| compound | space group | case | method | volume per atom [Å^3/atom] | observed |
|---|---|---|---|---|---|
| tetragonal AsB3N2 | I-4m2 | - | DFT-PBE | 8.3 | - |
| monoclinic AsCsPb | C2/m | - | r2SCAN+rVV10 | 39.1 | - |
| orthorhombic GeHg2O4 | Fddd | - | DFT-r2SCAN | 14.8 | volume = 14.35 Å³/atom (diffraction) |
| tetragonal CaNi2Si2 | I4/mmm | - | DFT-PBEsol | 14.9 | - |
| Sc4Zr3As3 | P63mc | - | DFT-PBE | 20.7 | - |
| rhombohedral O3PbSr | R3c | - | r2SCAN+rVV10 | 14.7 | O3PbSr (Pnma): volume = 14.54 Å³/atom (diffraction) |
| tetragonal Cu4Ti | I4/m | - | DFT-r2SCAN | 12.3 | - |
| CsAsSe2 | C2/m | - | DFT-HSE06 | 48.5 | CsAsSe2 (Pbca): volume = 34.04 Å³/atom (diffraction) |
| BaIrN | P4/mmm | - | PBE+D3 | 21.2 | - |
| orthorhombic PbS3Zn2 | Pmn21 | - | r2SCAN+rVV10 | 22.4 | - |
| monoclinic ClF2Fe | Cc | - | r2SCAN+U | 16.3 | - |
| tetragonal CN3TaZr3 | P4/mmm | - | DFT-r2SCAN | 11.8 | - |
| monoclinic CoFeLiO3 | C2/c | - | r2SCAN+U | 9.2 | - |
| wurtzite BP | P63mc | P = 3 GPa | PET-OMat-S+D3(BJ) (machine-learned potential) | 11.2 | BP (F-43m) at ambient pressure: volume = 11.77 Å³/atom (diffraction) |
| cubic CdSe | Fm-3m | - | CHGNet 0.3.0 (machine-learned potential) | 24.3 | CdSe (P63mc): volume = 28.05 Å³/atom (diffraction) |
| TiCoIrPd | Pmmm | - | DFT-r2SCAN | 13.8 | - |
| orthorhombic BrIn | Cmcm | - | r2SCAN+rVV10 | 31.1 | volume = 32.67 Å³/atom (diffraction) |
| monoclinic BeLa2O4 | P21/m | - | DFT-r2SCAN | 13.7 | - |
| defect chalcopyrite Al2CdTe4 | - | -1% [100] uniaxial strain | DFT-PBE | 33.5 | - |
| tetragonal Ni2Sc2Sn | P4/mbm | - | DFT-r2SCAN | 16.8 | volume = 17.00 Å³/atom (diffraction) |
| trigonal As3Co2Hf3Rh | P3m1 | - | DFT-r2SCAN | 16.8 | - |
| tetragonal AlIn2P3 | I-4m2 | - | DFT-r2SCAN | 23.8 | - |
| rhombohedral S2Ti | R3m | non-spin-polarized | DFT-r2SCAN | 20.3 | S2Ti (C2/m): volume = 39.12 Å³/atom (diffraction) |
| PbFCl-type BrCaH | - | - | DFT-r2SCAN | 20.1 | volume = 19.62 Å³/atom (diffraction) |